Simulation summary

Within PBEsol, cubic GaFe (Pm-3m) is found to have a DOS within ~0.4 eV of EF of 1.110 states/eV per atom, a spin polarisation in the vicinity of the Fermi level of -57.50 %, a VRH shear modulus G of 90.97 GPa, a VRH-averaged elastic modulus E of 237.1 GPa, a Γ-point frequency of the computational cell's topmost phonon branch of 265.7 1/cm and a maximum site-projected spin moment of 0.688 μB.
Within HISS, a neutral vacancy on the Ca sublattice (14-fold site) in orthorhombic Ca5Ga2Al (Fmmm) (32-atom cell) is found to have a DOS within ~0.4 eV of EF of 0.485 states/eV per atom.
Within r2SCAN, BaSO4-type NaBH4 is found to have a VB1–VB2 splitting of 0.00 eV.
Within r2SCAN, orthorhombic CaLa2Zn2 (Cmcm) is found to have an unscreened plasma frequency of 2.62 eV, a √⟨v_F²⟩ of 2.65 ×10⁵ m/s, a product of electrical resistivity ρ and carrier mean free path λ of 21.5 ×10⁻¹⁶ Ω m², a minimum unscreened plasma frequency of 2.12 eV, a largest principal value of ωp of 2.84 eV and a ρλ product along the best axis of 18.4 ×10⁻¹⁶ Ω m².
WPt8 (I4/mmm) was studied in r2SCAN, where its interband ε2 at 3 eV equals 17 and its interband ε2 at 5 eV equals 6.6.
Within r2SCAN, tetragonal LaTaIr2Al (I-4m2) is found to have a lanthanum 5d density of states at the Fermi energy per eV per lanthanum atom of 1.20, a lanthanum 4f density of states at the Fermi energy per eV per lanthanum atom of 0.15, a tantalum 5d density of states at the Fermi energy per eV per tantalum atom of 1.57, an iridium 5d density of states at the Fermi energy per eV per iridium atom of 0.66 and an aluminum 3p density of states at the Fermi energy per eV per aluminum atom of 0.84.
Cs2TiI6 (Fm-3m) was studied in r²SCAN+rVV10, where its calculated smallest same-k valence-to-conduction gap with SOC equals 0.93 eV.
triclinic C10H14O5 (P-1) was studied in r²SCAN+rVV10 shifted to the HSE06 gap, where its long-wavelength refractive index equals 1.65, its ε∞ equals 2.72, its n(589 nm) equals 1.68, its zero-frequency electronic birefringence Δn(0) equals 0.220, its birefringence (λ = 589 nm) equals 0.264 and its Abbe number Vd equals 28.
WIr3/4H-SiC (000-1) was studied in r²SCAN with HSE06 band edges (remark: this method failed its lab check), where its n-type Schottky barrier height equals 2.49 eV and its p-type Schottky barrier height equals 0.65 eV.
The 121Sb Mössbauer effect in monoclinic K2DySbTe4 (P2/m) was studied in r²SCAN+rVV10, where its isomer shift at Sb nuclei (InSb standard) equals -7.20 mm/s, its e²qQ for Sb equals -1.01 mm/s, its Sb-site Vzz equals 2.30 ×10²¹ V/m² and its EFG asymmetry parameter η at the Sb site equals 0.59.
the AlGaN (Al fraction 0.875)/InGaN (In fraction 0.1875) heterojunction on GaN(0001) was studied in HSE06+SOC, where its ΔEc (In0.1875Ga0.8125N relative to Al0.875Ga0.125N) equals -1.656 eV, its calculated band gap of Al0.875Ga0.125N equals 4.799 eV and its calculated band gap of In0.1875Ga0.8125N equals 2.385 eV.
tetragonal Sc2MgGaN (P4/mmm) was studied in r2SCAN, where its scandium 3d density of states at the Fermi energy per eV per scandium atom equals 0.16, its gallium 4s density of states at the Fermi energy per eV per gallium atom equals 0.001, its gallium 4p density of states at the Fermi energy per eV per gallium atom equals 0.035 and its nitrogen 2p density of states at the Fermi energy per eV per nitrogen atom equals 0.007.
Within a search for surface states (r²SCAN+rVV10), sulvanite-type Cu3VTe4 is found to have a calculated energy depth to which empty surface states extend into the bandgap of 0.15 eV, a calculated extension of filled surface states into the gap from the valence band edge of 0.00 eV and a calculated total in-gap energy width of surface states of 0.15 eV.
orthorhombic ZrPt4In (Cmcm) was studied in r2SCAN, where its occupation n_4d per Zr atom equals 2.8, its EF-referenced center of mass of the occupied Zr 4d partial DOS equals -3.57 eV, its occupation n_5d per Pt atom equals 9.0, its EF-referenced center of mass of the occupied Pt 5d partial DOS equals -3.46 eV, its occupation n_5s per In atom equals 1.2 and its EF-referenced center of mass of the occupied In 5s partial DOS equals -5.69 eV.
Holes in rhombohedral Li4SrP2 (R-3m) was studied in HSE06+SOC, where its S at carrier concentration 1e+18 cm⁻³ and T = 900 K equals 660 μV K⁻¹, its S at carrier concentration 1e+19 cm⁻³ and T = 900 K equals 462 μV K⁻¹, its S at carrier concentration 1e+20 cm⁻³ and T = 900 K equals 268 μV K⁻¹ and its S at carrier concentration 1e+21 cm⁻³ and T = 900 K equals 106 μV K⁻¹.
Within HSE06, the orthorhombic Ca3MgO4(1 0 2) surface (Pmmm) (top layer Ca3MgO4, then Ca3MgO4, from the bulk band edges) is found to have a surface electron affinity of -0.52 eV.
cubic ReO3 was studied in r2SCAN, where its reflectance trough wavelength equals 500 nm and its reflectivity at the dip equals 0.0 %.
Within r²SCAN+SOC, CaIn2As2 (R-3m) (remark: The undoped crystal's own electrons and holes change the coefficient by 10 μV/K or more up to 10¹⁸ per cm³ at 600 K and up to 10¹⁹ at 900 K, and the second set's often at heavier doping and lower temperature too. Those values hang on the gap, and on giving electrons and holes the same relaxation time. r2SCAN usually makes a gap too narrow. HSE06 gives these bands a gap of 0.44 eV) is found to have an undoped electrical conductivity over relaxation time at 600 K of 0.12 ×10¹⁸ per Ω m s and an undoped electrical conductivity over relaxation time at 900 K of 0.62 ×10¹⁸ per Ω m s.
Within r²SCAN+rVV10, Sr2RhPd3Bi4 (P-4m2) is found to have an average Bader charge of Sr of 1.44 e, an average Bader charge of Rh of -0.67 e, an average Bader charge of Pd of -0.69 e and an average Bader charge of Bi of -0.03 e.
tetragonal SrRuRhAs2 (I-4m2) was studied in r2SCAN, where its intensity reflection coefficient at 450 nm equals 42 %, its intensity reflection coefficient at 550 nm equals 44 %, its intensity reflection coefficient at 633 nm equals 47 % and its intensity reflection coefficient at 650 nm equals 47 %.
Within GW (G0W0 from r²SCAN), NASICON-type AgTi2(PO4)3 is found to have a calculated direct band gap of 4.57 eV, a quasiparticle weight at the valence band maximum of 0.75, a quasiparticle weight at the conduction band minimum of 0.72, a calculated electronic band gap Eg with SOC included of 4.45 eV and a calculated smallest same-k valence-to-conduction gap with SOC of 4.50 eV.
Within HSE06+D3, orthorhombic BiMn2O5 (Pbam) is found to have a bulk modulus of 155 GPa. Experiment gives BiMn2O5 (Pbam) a bulk modulus of 138 GPa (synchrotron powder XRD in diamond anvil cell).
tetragonal FeNi5Zn2 (I4/mmm) was studied in r2SCAN, where its elastic tensor component C11 equals 261 GPa, its elastic tensor component C12 equals 129 GPa, its elastic tensor component C13 equals 162 GPa, its elastic tensor component C33 equals 235 GPa, its elastic tensor component C44 equals 132 GPa and its elastic tensor component C66 equals 120 GPa.
tetragonal CaLaRh2N2 (P-4m2) was studied in r2SCAN, where its average Bader volume per Ca atom equals 12.8 Å³, its average Bader volume per La atom equals 20.2 Å³, its average Bader volume per Rh atom equals 22.7 Å³ and its average Bader volume per N atom equals 12.3 Å³.